{"formula": "CaTi4(PO4)6 (NaSiCON type, R-3, hexagonal axes, 105 atoms per cell)", "source": "experimental", "unit cell volume [Å³]": 1340}
{"formula": "TiP2H4O9 (P21/c, 64 atoms per cell, diffraction)", "source": "experimental", "unit cell volume [Å³]": 652}